Computed values

According to SOGGA, Hf6SiAs2 [P3] (remark: doubtful: it includes the strain energy of another functional's geometry) has an E_form of -0.8 eV per atom.
According to DFT (r2SCAN), Ca5Ag [Pnma] has an E_form of -0.1 eV per atom.
At the r2SCAN+U level, triclinic Bi3Ni2MnO3(PO4)3 [P-1] shows an E_form of -2.0 eV per atom.
According to r2SCAN+rVV10, monoclinic LiLa2Te4 [P2_1/m] has an E_form of -1.6 eV per atom.
According to DFT (r2SCAN), orthorhombic ScZr3C3O [Amm2] has an E_form of -1.5 eV per atom.
According to MACE-MPA-0 (machine-learned potential), triclinic CaAg2SiSe3S [P1] has an E_form of -0.7 eV per atom.
At the SCAN level, YAG (Y3Al5O12) [Ia-3d] shows an E_form of -3.6 eV per atom. In experiments on it, the formation enthalpy is -7177 kJ/mol (298 K, calorimetry).
According to optB86b-vdW, mitrofanovite Pt3Te4 [R-3m] has an E_form of -0.4 eV per atom.
According to DFT (r2SCAN), tetragonal NiNb2N4 [P4_122] has an E_form of -0.7 eV per atom.
According to r2SCAN+U, monoclinic KNaCe2Br8 [P2/m] has an E_form of -2.1 eV per atom.
At the hybrid DFT (HSE06) level, TaTi2Co9 [P-3m1] shows an E_form of 0.2 eV per atom.
At the DFT (r2SCAN) level, monoclinic Ni2Pt6Au [C2/m] shows an E_form of 0.0 eV per atom.
At the DFT (r2SCAN) level, tetragonal Th2Ag [I4/mcm] shows an E_form of -0.1 eV per atom.
At the DFT (r2SCAN) level, tetragonal Sr2Pt4GaGe3 [P-4m2] shows an E_form of -0.9 eV per atom.
At the DFT (PBEsol) level, rhombohedral Mg2Al3GaO8 [R-3m] shows an E_form of -2.8 eV per atom.
At the DFT (r2SCAN) level, rhombohedral RhPt2Ge4 [R-3m] shows an E_form of -0.4 eV per atom.
At the DFT (PBEsol) level, Cr2Ir2CoNi [Pm] shows an E_form of -0.1 eV per atom.
According to SevenNet-l3i5 (machine-learned potential), cubic Hf4CN3 [Pm-3m] has an E_form of -1.6 eV per atom.
At the MACE-MPA-0 (machine-learned potential) level, rhombohedral CuInGe2O6 [R3] shows an E_form of -1.5 eV per atom.
According to DFT (r2SCAN), cubic perovskite caesium cadmium fluoride has an E_form of -2.7 eV per atom.
At the r2SCAN+rVV10 level, triclinic RbSbH2Cl8 [P-1] shows an E_form of -1.1 eV per atom.
According to DFT (r2SCAN), Rb6BaBi4Hf4O18 [P2/m] has an E_form of -2.4 eV per atom.
At the r2SCAN+U level, monoclinic CuZn2SeO6 [C2/c] shows an E_form of -1.1 eV per atom.
According to DFT (r2SCAN), tetragonal Ti2MnAg [P4/mmm] has an E_form of -0.1 eV per atom.